{"compound": "SrCu2O3", "space_group": "No. 65", "method": "r²SCAN", "mh* (∥ a) [m₀]": 0.43, "m*h,b [m₀]": 4.8}
{"compound": "pyrochlore Lu2Ru2O7", "system": "Be_{i}", "method": "r²SCAN", "remark": "may include the filling of a band", "Be–host binding energy for a single guest atom [eV]": 0.86}
{"compound": "PdP2O6", "space_group": "No. 53", "method": "r²SCAN with spin–orbit coupling", "hole-band spin splitting [meV]": 0.00, "valence-band spin-splitting constant [eV Å]": 0.00, "CB spin splitting [meV]": 0.00, "spin-splitting parameter α of the conduction band [eV Å]": 0.00}
{"compound": "4H-SiC", "space_group": "P63mc", "system": "Ga on Si's site next to interstitial F", "method": "r²SCAN", "binding energy Eb for Ga_{Si}^-1 + F_{i}^+1 → (Ga_{Si}-F_{i})^0 (positive = bound) [eV]": 0.54, "binding energy Eb for Ga_{Si}^-1 + F_{i}^-1 → (Ga_{Si}-F_{i})^-2 (positive = bound) [eV]": -0.32}
{"compound": "Cd3Zn3Se5Te", "space_group": "P3m1", "system": "+1.6% biaxial strain in the (0001) plane", "method": "Stillinger-Weber (force field)", "strain energy [meV atom⁻¹]": 4.968, "average of the two in-plane principal stresses (tension taken as positive) [GPa]": 1.875}
{"compound": "α-quartz SiO2", "space_group": "P3221", "system": "As on Si's site", "method": "r²SCAN with HSE06 band edges", "ZPL energy for hole capture by the 0 charge state [eV]": 4.21, "E_rel (h⁺ capture at q = 0) [eV]": 2.44, "mean energy of the phonons coupled to hole capture by a centre of charge 0 [meV]": 62, "lower bound on the Huang–Rhys factor S for hole capture in charge state 0": 39.1, "classical energy barrier for hole capture by multiphonon emission at charge 0 [eV]": 0.32, "peak photon energy emitted if hole capture by the 0 charge state is radiative [eV]": 1.77}
{"compound": "La3BeSbS7", "space_group": "No. 173", "system": "at 600 K", "method": "r²SCAN", "κL [W/m-K]": 0.72, "lattice contribution to thermal conductivity in the isotopically pure limit [W/m-K]": 0.72, "κ_lat (grain size 100 nm) [W/m-K]": 0.64, "phononic thermal diffusivity [mm²/s]": 0.43, "CV [MJ/(m³ K)]": 1.68, "Cv-weighted anharmonic phonon linewidth as % of frequency": 5.4}
{"compound": "BaLaF5", "space_group": "No. 15", "method": "HSE", "theoretical direct gap Eg^dir [eV]": 9.36}
{"compound": "K3NaAg4(NO3)4F4", "space_group": "No. 1", "method": "r²SCAN", "bulk modulus K [GPa]": 30}
{"compound": "calcium scandate (CaSc2O4)", "space_group": "No. 227", "system": "Zr_{Sc}, in the growth that favours it most", "method": "r²SCAN with HSE06 band edges", "remark": "further charges may be stable", "formation energy with the Fermi level at midgap [eV]": -1.45}
{"compound": "C6H6ClO2PSn", "space_group": "No. 2", "method": "r²SCAN+rVV10", "nearest-neighbour bond length d(H–C) [angstrom]": 1.08, "first-neighbor distance r(C–C) [angstrom]": 1.39, "nearest-neighbour bond length d(H–P) [angstrom]": 1.41, "nearest-neighbour bond length d(P–O) [angstrom]": 1.52, "nearest-neighbour bond length d(Sn–O) [angstrom]": 2.12, "nearest-neighbour bond length d(Sn–Cl) [angstrom]": 2.55}
{"compound": "MnP4O12", "space_group": "No. 60", "method": "HSE", "theoretical direct gap Eg^dir [eV]": 3.10}
{"compound": "Heusler Co2TaAl", "method": "r²SCAN", "formation energy per atom [eV atom⁻¹]": -0.5}
{"compound": "NaCaCdInBr6", "space_group": "R3", "method": "optPBE-vdW", "atomic volume [Å^3/atom]": 33}
{"compound": "HgNiPaSe3", "space_group": "No. 2", "method": "HSE", "theoretical bandgap energy [eV]": 1.2}
{"compound": "Cd5HgS4Se2", "space_group": "No. 156", "method": "PET-OMAD-S+D3(BJ) (machine-learned potential)", "formation energy per atom [eV atom⁻¹]": -0.5}
{"compound": "zero-dimensional perovskite tetracesium lead hexabromide", "space_group": "No. 167", "method": "HSEsol", "atomic volume [Å^3/atom]": 42, "measured": "volume 42.74 Å³/atom (293 K, diffraction)"}
{"compound": "Eu2ZnGe2OS6", "space_group": "No. 113", "method": "r²SCAN", "Eu spin moment [μ_B]": 6.81}
{"compound": "CsK2YbCr2O8", "space_group": "No. 8", "method": "r²SCAN+U", "spin polarization of the current [%]": 100}
{"compound": "SrAlON", "space_group": "No. 29", "method": "r²SCAN", "root mean square displacement (RMSD) of O along the crystallographic a axis at 298 K [angstrom]": 0.131, "rms displacement u_rms of O along [010] at T = 298 K [angstrom]": 0.076, "u_rms,∥c(O, 298 K) [angstrom]": 0.100, "root mean square displacement (RMSD) of N along the crystallographic a axis at 298 K [angstrom]": 0.068, "rms displacement u_rms of N along [010] at T = 298 K [angstrom]": 0.105, "u_rms,∥c(N, 298 K) [angstrom]": 0.065}
{"compound": "La2Ir3CuGa4", "space_group": "No. 115", "method": "r²SCAN", "ωp [eV]": 4.02, "rms electron group velocity at EF [×10⁵ m/s]": 4.21, "λ × ρ0 [×10⁻¹⁶ Ω m²]": 13.4, "minimum unscreened plasma frequency [eV]": 2.58, "highest plasma frequency ωp in any direction [eV]": 4.57, "best-axis ρλ [×10⁻¹⁶ Ω m²]": 10.4}
{"compound": "IrSiTe", "space_group": "P21/c", "method": "r²SCAN with spin–orbit coupling", "r2SCAN+SOC band gap [eV]": 1.11}
{"compound": "TiW3", "space_group": "Immm", "method": "r²SCAN", "spectral width of the hyperbolic regime [eV]": 0.00, "mean interband ε″ (800–2500 nm)": 45}
{"compound": "Ru3Rh", "space_group": "Pmm2", "method": "r²SCAN", "lightness in the CIE L*a*b* color space": 88, "CIELAB a*": -2, "CIE b*": 0.00, "C*": 2}